Computed values

Calculations on Ta3Ni4Si4 (#71) with r2SCAN yield an elastic modulus c44 of 94.2 GPa, an elastic modulus c55 of 105 GPa and an elastic modulus c66 of 150 GPa.
With r²SCAN+rVV10 with HSE06 band edges, we obtain for Vac_Ga in Ga2TeS2 (#109) an unpaired-spin count for q = +1 of 0.00, an unpaired-spin count for q = -1 of 0.00, an unpaired-spin count for q = -2 of 1 and an unpaired-spin count for q = -3 of 0.00.
With PBEsol, we obtain for a (101) film of Zr5Ga3 (about 7 Å thick, with In for the outermost Ga) an average nearest-neighbour interatomic distance of 2.810 Å, a separation of the outermost nuclei along the surface normal of 5.979 Å and a shortest interatomic distance between a substituted site and the remainder of the film of 2.899 Å.
With r2SCAN, we obtain for SrTb2S4 (#62) (at 600 K) a lattice thermal conductivity of 1.1 W/m-K, a κ_lat without phonon-isotope scattering of 1.1 W/m-K, a κL at 100 nm grain size of 0.93 W/m-K, a lattice thermal diffusivity of 0.67 mm²/s, an isochoric volumetric heat capacity of 1.64 MJ/(m³ K) and a heat-capacity-weighted anharmonic linewidth-to-frequency ratio in percent of 5.2.
Calculations on NiRhF6 (#148) (+2.4% biaxial strain in the (0001) plane) with PET-OMat-S (machine-learned potential) yield a lowest optical phonon frequency at Γ (imaginary shown as negative) of 117.4 cm⁻¹.
Calculations on Ca2Mg2Cu3Zn12 (#166) (spin-orbit: if heavy) with phonons alone in r²SCAN, at 300 K yield an intrinsic (phonon-limited) resistivity ρ at 300 K of 14.00 μΩ·cm and a conduction-electron mean free path at 300 K calculated with r2SCAN plus any correction for spin-orbit interaction of 11.4 nm.
Calculations on ordered CaSb1.5As0.5P (#1) with HSE06 yield a mean atomic volume of 26.5 Å^3/atom.
With r2SCAN, we obtain for Mg4AlB10 (#191) an Al 3p partial density of states at the Fermi level per eV per Al atom of 0.045 and a B 2p partial density of states at the Fermi level per eV per B atom of 0.24.
With r2SCAN, we obtain for the Zr/Ge(100) interface a specific interface energy γi of -2.04 J m⁻².
Calculations on demicheleite-(I) (BiSI) with r²SCAN+rVV10 yield an elastic modulus c11 of 36.3 GPa, an elastic modulus c12 of 11.8 GPa, an elastic modulus c13 of 10.5 GPa, an elastic modulus c22 of 61.5 GPa, an elastic modulus c23 of 19.4 GPa and an elastic modulus c33 of 29.3 GPa.
With r²SCAN+rVV10, we obtain for the Pt(111)/Al2O3(11−20) (corundum type) interface an interfacial separation of 2.00 Å.
With r2SCAN, we obtain for AcZnAl3 (#107) a mean interband ε″ (800–2500 nm) of 41.
Calculations on Ba_La in LaInO3 (#194) (1 in 6) with AM05 yield a cell spin magnetic moment of 0.993 μ_B and a maximum site-projected spin moment of 0.083 μ_B.
Calculations on Vac_Ba in BaMo3O10 (#14) (in the growth that favours it most) with r²SCAN with HSE06 band edges yield a formation energy (charge +4, Fermi level at VBM) of -2.02 eV, a formation energy (charge +3, Fermi level at VBM) of -1.52 eV, a formation energy (charge +2, Fermi level at VBM) of -0.24 eV, a formation energy (charge +1, Fermi level at VBM) of 1.77 eV, a formation energy (charge 0, Fermi level at VBM) of 3.71 eV and a formation energy (charge -2, Fermi level at VBM) of 6.58 eV.
With HSE06, we obtain for RbB4CN3 (#194) a calculated VBM–CBM gap of 2.31 eV.
Calculations on F_Te in MoTe2 (#187) (site 2h at 1/3 2/3 0.08) with DD-RSH-CAM yield a (+/0) donor level above the valence band of 0.46 eV and a (+/0) donor level below the conduction band of 0.78 eV.
Calculations on AgCuAl2O4 (#187) with r2SCAN yield a me* in the ab plane of 1.5 m_e and an effective electron mass in the c direction of 0.47 m_e.
Calculations on Cu2CdSiSe3S (#8) with r²SCAN+SOC (remark: The undoped crystal's own electrons and holes change the coefficient by 10 μV/K or more up to 10¹⁸ per cm³ at 900 K, and the second set's often at heavier doping and lower temperature too. Those values hang on the gap, and on giving electrons and holes the same relaxation time. r2SCAN usually makes a gap too narrow. HSE06 gives these bands a gap of 1.64 eV) yield an undoped thermopower at 600 K with ∇T along the direction of best electrical conduction of -476 μV K⁻¹, an undoped thermopower at 900 K with ∇T along the direction of best electrical conduction of -329 μV K⁻¹, a Seebeck coeff. (intrinsic, 2nd most conductive direction, 600 K) of -543 μV K⁻¹, a Seebeck coeff. (intrinsic, 2nd most conductive direction, 900 K) of -350 μV K⁻¹, a Seebeck coeff. (intrinsic, 3rd most conductive direction, 600 K) of -580 μV K⁻¹ and a Seebeck coeff. (intrinsic, 3rd most conductive direction, 900 K) of -375 μV K⁻¹.
With r2SCAN, we obtain for Y3Ag2Zn4 (#12) a shear modulus of 30.3 GPa, a Young's modulus of 80.0 GPa, a Poisson ratio (ν) of 0.32, a ρ_calc of 6.63 g/cm3, a bulk modulus B of 68.8 GPa and a universal elastic anisotropy index of 0.38.
With r²SCAN with HSE06's shift, we obtain for glassy Zr-Si-Al-O (cation ratio Zr:Si:Al = 76:13:11) (remark: a learned potential made the glass) a calculated optical band gap (Tauc) of 5.284 eV and a real part of the refractive index at 633 nm of 2.066.
With r2SCAN, we obtain for Cd4TeS3 (I-42m) a mean atomic volume of 27.6 Å^3/atom.
In experiments on InS (orthorhombic, Pnnm), a = 4.451, b = 10.65, c = 3.946 Å (single crystal, 275 K, single-crystal X-ray diffraction, on the paper's own axes). In experiments on unstrained InS (orthorhombic, Pnnm), the density is 5.2 g/cm³ (298 K). With HSE06, we obtain for InS (#58) (-3% uniaxial strain along [100]) an a-axis length of 4.735 Å, a b lattice parameter of 10.61 Å, a cell parameter along the c axis of 3.967 Å, a ρ_calc of 4.894 g/cm3, an average nearest-neighbour interatomic distance of 2.516 Å and a smallest first-neighbour distance of indium of 2.516 Å.
With r2SCAN, we obtain for LaFeAl4 (#51) an elastic modulus c11 of 148 GPa, an elastic modulus c12 of 57.4 GPa, an elastic modulus c13 of 32.9 GPa, an elastic modulus c22 of 150 GPa, an elastic modulus c23 of 52.9 GPa and an elastic modulus c33 of 139 GPa.
With r2SCAN, we obtain for ScUS3 (#63) a scandium 3d occupation number per atom of 1.7, a uranium 6d occupation number per atom of 2.1, a uranium 5f occupation number per atom of 3.1, a normalized first moment of the occupied U 5f projected density of states about the VBM of -0.58 eV, a sulfur 3p occupation number per atom of 4.6 and a normalized first moment of the occupied S 3p projected density of states about the VBM of -3.84 eV.
With r²SCAN+rVV10, we obtain for C16H10N4O5 (#15) a nitrogen 2p occupation number per atom of 3.3 and a normalized first moment of the occupied N 2p projected density of states about the VBM of -5.18 eV.
With r²SCAN+rVV10, we obtain for the Al3Sc(111)/orthorhombic perovskite-structured LaInO3(100) interface (remark: this method failed its lab check) a reversible work per unit area to separate the interface into two free surfaces of 1.95 J m⁻², a min(W_sep, 2γ_metal) of 1.95 J m⁻² and a contact angle θ of 73 deg.
With r2SCAN, we obtain for La3Al4Si2 (#12) a La 5d partial density of states at the Fermi level per eV per La atom of 0.62, a La 4f partial density of states at the Fermi level per eV per La atom of 0.053, an Al 3p partial density of states at the Fermi level per eV per Al atom of 0.16 and a Si 3p partial density of states at the Fermi level per eV per Si atom of 0.091.
With PET-OMAD-S (machine-learned potential), we obtain for LaSi2TaO8 (#119) an elastic tensor component C44 of 50.05 GPa, a ν (Hill average) of 0.337, a vL (polycrystal) of 6.966 km s⁻¹, a transverse wave speed cT in a polycrystalline solid of 3.452 km s⁻¹ and a θD from the mean sound velocity of 506.0 K.
Calculations on ScZn5 (P6/mmm) with r2SCAN yield an imaginary part of the dielectric constant due to interband transitions at 0.5 eV of 26, an imaginary part of the dielectric constant due to interband transitions at 0.75 eV of 19, an imaginary part of the dielectric constant due to interband transitions at 1 eV of 20, an imaginary part of the dielectric constant due to interband transitions at 1.25 eV of 22, an imaginary part of the dielectric constant due to interband transitions at 1.5 eV of 23 and an imaginary part of the dielectric constant due to interband transitions at 2 eV of 19.
Calculations on ordered Na0.5Li1.5AgSb (#115) with r2SCAN yield an E_form of -0.47 eV/atom.
Calculations on DyCu(TeO3)2Cl (P21/c) with r2SCAN yield a shortest Te–O distance of 1.87 Å, a shortest Cu–O distance of 1.91 Å, a shortest Dy–O distance of 2.31 Å and a shortest Cu–Cl distance of 2.74 Å.
When TiIr (phase not stated) is measured, the band gap is 0 eV (a metal, no gap). With PBEsol, we obtain for TiIr (P4/mmm) a calculated VBM–CBM gap of 0.00 eV.